Computed values

Zr2N2O in #139 by r2SCAN meta-GGA → unit-cell parameter a 4.014 Å, lattice parameter c 11.06 Å, mass per unit volume 4.220 g/cc, ⟨dNN⟩ 2.043 Å
NiPS3 in C2/m by MS2 → unit-cell parameter a 5.820 Å, cell parameter along the b axis 10.081 Å, lattice parameter c 7.023 Å, angle β between lattice vectors a and c 106.11 deg [measured: a = 5.816, b = 10.074, c = 6.621 Å (monoclinic layered, single crystal, 293 K, single-crystal XRD, on the paper's own axes)]
AlBAs2 in #1, silicon at the arsenic position (Si_As) (site 6 of 6), 1 in 24 by r2SCAN meta-GGA → unit-cell parameter a 3.627 Å, cell parameter along the b axis 6.574 Å, lattice parameter c 9.696 Å, average distance from the impurity site to the 4 nearest atoms 2.261 Å, ΔV_atom/V_atom -0.399 %
PdCs2F3I in #38 by HSE06 hybrid DFT → unit-cell parameter a 4.226 Å, cell parameter along the b axis 11.12 Å, lattice parameter c 8.265 Å, mass per unit volume 4.755 g/cc, ⟨dNN⟩ 2.376 Å
α-Mn3O4 by vdW-DF3-opt2 → unit-cell parameter a 5.727 Å, lattice parameter c 9.343 Å [measured: a = 5.75, c = 9.42 Å (tetragonal)]
Fr2NaInF6 in Fm-3m by HSE06 hybrid DFT → unit-cell parameter a 9.095 Å, mass per unit volume 6.162 g/cc, ⟨dNN⟩ 2.358 Å
thortveitite-type Mn2P2O7 in C2/m by r2SCANh → unit-cell parameter a 6.620 Å, cell parameter along the b axis 8.557 Å, lattice parameter c 4.544 Å, angle β between lattice vectors a and c 102.72 deg [measured: a = 6.62, b = 8.578, c = 4.538 Å (powder, 296 K, X-ray diffraction, on the paper's own axes)]
InTi2Hf3 in #65 by r2SCAN meta-GGA → unit-cell parameter a 4.347 Å, cell parameter along the b axis 13.33 Å, lattice parameter c 4.219 Å, mass per unit volume 10.14 g/cc, ⟨dNN⟩ 2.989 Å